Calculated properties

1. Ca2Zn5Si in Cmcm: DFT-r2SCAN NN Zn–Si separation 2.44 Å, shortest Zn–Zn bond length 2.49 Å, NN Ca–Zn separation 3.07 Å
2. amorphous Zr0.3333O0.6667, vanadium substitutional on zirconium, mean across sites: DFT-HSE06 (remark: this method missed its lab check; a learned potential made the glass) -1 → 0 charge transition level above the valence band top, atoms fixed in the relaxed structure of charge state -1 1.52 eV, Ec − E_vert(-1→0) 3.69 eV, -1 → -2 charge transition level above the valence band top, atoms fixed in the relaxed structure of charge state -1 5.10 eV, Ec − E_vert(-1→-2) 0.06 eV, -2 → -1 charge transition level above the valence band top, atoms fixed in the relaxed structure of charge state -2 3.14 eV, Ec − E_vert(-2→-1) 2.07 eV
3. Pd6AuCu in P4/mmm: EAM (force field) bulk modulus K 181 GPa
4. Na3Sr3GaAs4 in P63mc: r2SCAN+rVV10 atomic volume 27.1 Å^3/atom; vs experimental value: volume 27.33 Å³/atom (diffraction)
5. SiOS in P212121, (120)-oriented surface: r2SCAN+D4 surface energy per unit area 1.13 J/m2
6. MgPd5Al2 in I4/mmm: DFT-r2SCAN bulk modulus K 149 GPa
7. LaNiIn in P-62m, (10-10)-oriented surface, slab thickness = 19.2 Å: GAM (remark: doubtful: it includes the strain energy of another functional's geometry) surface energy per unit area 1.09 J/m2
8. BiAlGeO5 in Pbam: DFT-r2SCAN electron band mass 0.55 m_0
9. alpha-stannous fluoride, (110)-oriented surface, Sn-terminated, with F and SnF3 beneath, from the bulk band edges: DFT-r2SCAN E_vac − E_CBM 2.24 eV
10. HfTi2SnS8 in P3m1, 2 GPa: HSE06+D3 electron band mass 0.86 m_0
11. ordered Si0.5Ge0.1Sn0.4 in R3m, 4 GPa: DFT-PBEsol lowest zone-center optical phonon frequency (negative if imaginary) 34.13 cm⁻¹
12. rubidium triborate in P212121: DFT-r2SCAN (remark: signs depend on the cell's orientation) second harmonic generation (SHG) coefficient d14 0.08 pm/V
13. ordered In0.5Al0.5F3 in R-3, 300 K: DFT-r2SCAN phononic part of the thermal conductivity 6.2 W/mK, κL (isotopically pure) 6.2 W/mK, lattice thermal conductivity at a grain size of 100 nm 4.2 W/mK, phononic thermal diffusivity 2.3 mm²/s, isochoric heat capacity per unit volume 2.64 MJ/(m³ K), specific-heat-weighted anharmonic phonon linewidth in percent of frequency 2.5
14. Na2DyMoO4(PO4) in Ibca: DFT-r2SCAN (remark: 4f levels left out) E above hull 22 meV/atom, theoretical density 4.13 g/cc
15. Ca2Ni4InGe3 in P-4m2: DFT-r2SCAN ρλ figure of merit along the worst transport axis 20.8 ×10⁻¹⁶ Ω m²
16. Sr2PtH4 in I4/mmm, -2% biaxial strain in the (001) plane: DFT-PBEsol calculated smallest direct gap 1.183 eV
17. C5H5BrCuIN2 in P21/c: r2SCAN+rVV10 mean Bader atomic volume of copper 14.5 Å³, mean Bader atomic volume of carbon 9.5 Å³, mean Bader atomic volume of nitrogen 14.0 Å³, mean Bader atomic volume of hydrogen 5.0 Å³, mean Bader atomic volume of iodine 39.8 Å³, mean Bader atomic volume of bromine 35.9 Å³
18. Lu2TiO5 in Pnma: r2SCAN shifted to the HSE06 gap index of refraction along a at a wavelength of 589 nm 2.10, refractive index nb at 589 nm 2.18, index of refraction for c-polarized light (589 nm) 2.08
19. LaZrSb in I4/mmm: r2SCAN+rVV10 mean atoms-in-molecules (AIM) charge on La 1.17 e, mean atoms-in-molecules (AIM) charge on Zr 0.63 e, mean atoms-in-molecules (AIM) charge on Sb -1.80 e
20. CaTi2O5 in Pbam: DFT-r2SCAN ion-clamped dielectric constant 4.86, ε_ion 23.6, refractive index (RI) 2.21, refractive index anisotropy (Δn) 0.268, reflectivity below the band gap 0.141, electronic dipole polarizability 12.7 Å³ per formula unit
21. Hg3VO2F6 in C2/m: r2SCAN+U+rVV10 shifted to the HSE06 gap 589 nm refractive index for polarization 5° off the c-axis 1.72, refractive index nb at 589 nm 1.90, n(589 nm) nearly ⊥ bc 1.96
22. BaIr2Zn in R3m: DFT-r2SCAN interband contribution to ε2 at 0.5 eV 28, interband contribution to ε2 at 0.75 eV 17, interband contribution to ε2 at 1 eV 14, interband contribution to ε2 at 1.25 eV 12, interband contribution to ε2 at 1.5 eV 12, interband contribution to ε2 at 2 eV 11
23. Y4Zn5Si6 in Cmc21: DFT-r2SCAN density of electronic states at εF 0.085 per eV per atom
24. C22H18O8Zn in C2: r2SCAN+rVV10 principal EFG component Vzz at the Zn site -4.09 ×10²¹ V/m², asymmetry parameter of the electric field gradient at Zn 0.48, magnitude of the Zn quadrupole coupling constant 12.1 MHz, highest ν_NQR(Zn) 3.48 MHz